Calculated properties

| crystal | space group | case | theory | remark | result |
|---|---|---|---|---|---|
| AgCu₃O₄ | P4₂/m, #84 | - | r2SCAN+U | - | electrons per atom (filled shells, Ag 4d) 9.5; band centre from the valence band top (filled shells, Ag 4d) -4.12 eV; electrons per atom (filled shells, Cu 3d) 9.2; band centre from the valence band top (filled shells, Cu 3d) -4.11 eV; electrons per atom (filled shells, O 2p) 5.1; band centre from the valence band top (filled shells, O 2p) -3.84 eV |
| MoI₃ | Pmmn, #59 | - | DFT-HSE06 | - | calculated least direct gap 2.65 eV; calculated band gap with spin-orbit coupling 2.46 eV |
| ScHfCoRh | F-43m, #216 | - | DFT-r2SCAN | - | site moments (Sc) -0.14 μB; site moments (Hf) -0.15 μB; site moments (Co) 1.45 μB; site moments (Rh) 0.31 μB |
| RuSbO4 | I41md | - | DFT-r2SCAN | - | bulk modulus 229 GPa |
| ML MoS₂ in contact with Ru(10-11) | - | - | r2SCAN+rVV10 with HSE06 band edges | this method failed a lab check: a barrier's change between two contacts, against spectra | electron barrier 0.896 eV; hole barrier 1.182 eV |
| monoclinic ZrO₂ | P2₁/c, #14 | Cl at the O position complexed with Ca at the Zr position (Cl(O)–Ca(Zr)) | DFT-HSE06 | the host may rearrange around Ca_Zr–Cl_O(+1) | net spin moment (charge +1) 0 μB |
| Sn₃GeSe₄ | Pmn2₁, #31 | - | r2SCAN+rVV10 | - | volume 26.4 Å³/atom |
| Fr₃BiF₇ | Cm, #8 | - | r2SCAN shifted to the HSE06 gap | - | refractive index at long wavelengths 1.59; electronic permittivity 2.54; refractive index at 589 nm 1.62; birefringence at long wavelengths 0.017 |
| AgSbO₃ | C2/m, #12 | - | DFT-r2SCAN | - | shear modulus 24.3 GPa; Young's modulus 67.3 GPa; Poisson ratio 0.39; density 6.52 g/cm³; hydrostatic bulk modulus 89.3 GPa; universal anisotropy index 8.3 |
| La3NiRh8 | R-3m | - | DFT-r2SCAN | - | formation energy -0.52 eV/atom |
| MgTa2N4 | Cmcm | electrons | HSE06 with spin–orbit coupling | - | Seebeck coefficient at 600 K (doping 1e+18 per cm³) -563 μV/K; Seebeck coefficient at 600 K (doping 1e+19 per cm³) -366 μV/K; Seebeck coefficient at 600 K (doping 1e+20 per cm³) -179 μV/K; Seebeck coefficient at 600 K (doping 1e+21 per cm³) -57 μV/K |
| SiGe | P-6m2 | - | DFT-HSE06 | - | volume 21.4 Å³/atom |
| Ti₄AuGeN₂ | P-6m2, #187 | - | DFT-r2SCAN | - | colour CIELAB (L*) 79; colour CIELAB (a*) -4; colour CIELAB (b*) 2; colour CIELAB (C*) 4 |
| PbY2HfTa2O12 | P2/c | - | DFT-r2SCAN | - | bulk modulus 118 GPa |
| LuRbO₂ | R-3m, #166 | - | DFT-PBEsol | without LO-TO splitting | highest zone-center phonon 512 cm-1 |
| BiSb3SeTe5 | - | sheet | DFT-PBEsol | doubtful | ionization potential 5.02 eV |
| Ta2VAlN2 | P4/nmm | - | DFT-PBEsol | - | density 11.05 g/cm³; mean distance to the nearest neighbour 2.162 Å; lattice constant a 3.038 Å; lattice constant c 15.22 Å; mean distance from the V site to its first shell of neighbours 2.119 Å |
| Ra₃MgTaNbO₉ | P3m1, #156 | - | DFT-r2SCAN | - | mean Bader basin volume (Ra) 23.8 Å³; mean Bader basin volume (Mg) 5.0 Å³; mean Bader basin volume (Ta) 9.1 Å³; mean Bader basin volume (Nb) 9.1 Å³; mean Bader basin volume (O) 13.3 Å³ |
| Y₂Ni₄PtGe₃ | P-4m2, #115 | - | DFT-r2SCAN | - | volume 15.9 Å³/atom |
| Pm-3m LuMg(100) on Fm-3m CaSe(100) | - | - | r2SCAN+rVV10 | this method failed a lab check: work of separation | work of separation 0.827 J/m² |
| CaW₂O₆ | P1, #1 | - | r2SCAN+U | Two compounds that might be among its lowest competing phases, W8O21 (from the Materials Project, space group Pbam, with 116 atoms in its primitive cell) and W25O73 (from the Materials Project, space group P2/c, with 196 atoms in its primitive cell), went uncalculated, so the energy above the hull may be too low | energy above hull 100 meV/atom |
| BaZn₂Ge₂ | I4/mmm, #139 | - | DFT-r2SCAN | - | interband ε2 (0.5 eV) 44; interband ε2 (0.75 eV) 28; interband ε2 (1 eV) 23; interband ε2 (1.25 eV) 14; interband ε2 (1.5 eV) 12; interband ε2 (2 eV) 11 |
| Ba2ErO3Br | P4/nmm | (001) surface | DFT-r2SCAN | - | surface energy 0.11 J/m2 |
| a-GeAsSbTe (atomic ratio Ge:As:Sb:Te = 24:14:6:56) | - | - | r2SCAN with HSE06's shift | a learned potential made the glass | refractive index at 1550 nm 4.223 |
| Mn(H₂PO₄)₂·4H₂O | P-1, #2 | - | r2SCAN+U+rVV10 | - | volume 8.8 Å³/atom |
| CoTi₂O₅ | Cmcm, #63 | - | r2SCAN+U | - | largest spin moment within a sphere 2.54 μB |
| CaGa₂Se₂S₂ | Cccm, #66 | - | DFT-r2SCAN | - | rms displacement along one axis at 298 K (Ca) 0.143 Å; rms displacement along one axis at 298 K (Ga) 0.105 Å; rms displacement along one axis at 298 K (Se) 0.105 Å; rms displacement along one axis at 298 K (S) 0.111 Å |
| Pb₃HgTe₄ | P-43m, #215 | - | LAK | doubtful: it includes the strain energy of another functional's geometry | formation energy -0.22 eV/atom |
| AgCuIn₂Te₃S | Cm, #8 | - | DFT-HSE06 | doubtful: it includes the strain energy of another functional's geometry | formation energy -0.44 eV/atom |
| Ba₃IrO₆ | C2/m, #12 | - | DFT-r2SCAN | without LO-TO splitting | highest zone-center phonon 722 cm-1 |
| Na₃Ni(CO₃)(PO₄) | P2₁/m, #11 | - | r2SCAN+U | without LO-TO splitting | highest zone-center phonon 1551 cm-1 |
| a-Ti₀.₆Y₀.₄O₁.₈/ML WS₂ interface | - | - | dielectric-dependent PBE0 | a learned potential made the glass; this method failed its lab check | calculated insulator gap 5.087 eV |